First-principles data

At the DFT (r2SCAN) level, intermetallic K2SrIn7 (space group Cmcm) shows a crystal density of 5.33 g/cm³, a ΔE vs. competing phases of -8 meV atom⁻¹, a crystal binding energy relative to isolated atoms of 2.41 eV/atom and a density of states at the Fermi energy of 0.24 per eV per atom.
According to anisotropic Eliashberg theory in r2SCAN, the magnesium aluminum boride MgAl2B4 (space group Immm) has an anisotropic Eliashberg Tc (r2SCAN) of 0.0 K.
According to hybrid DFT (HSE06), CaSO4 (space group I-4) has a V/N of 24.5 Å3/atom. When CaSO4 (Cmcm) is measured, the volume is 12.72 Å³/atom (diffraction).
At the DFT (r2SCAN) level, D8m Cr5Si3 (no spin) shows a computed bandgap of 0.00 eV. Measurements on Cr5Si3 (I4/mcm) find a band gap of 0 eV (metallic, no gap).
At the DFT (PBEsol) level, BAlNP (space group Pmm2) shows a ΔEf of -0.41 eV/atom.
According to DFT (r2SCAN), ordered In0.5Ga0.5As0.5P1.5 (space group P3m1) has a ΔEf of -0.10 eV/atom.
At the r2SCAN0 level, tetragonal YOF (space group P4/nmm) shows a magnetic moment of 0.00 Bohr magnetons per atom.
At the DFT (r2SCAN) level, the strontium copper zinc silicide Sr2CuZnSi2 (space group P-6m2) (wavelength: 633, thickness: 10) shows a plasma energy (minimum over polarisation directions) of 0.21 eV, an optical transmission window width above the lowest-energy plasmon of 0.00 eV, an optical reflectivity at a wavelength of 633 nm of 51 %, a plasmonic quality factor −ε1/ε2 at 633 nm of 0.00, a CIELAB L* of 75 and a CIELAB red–green component of -8.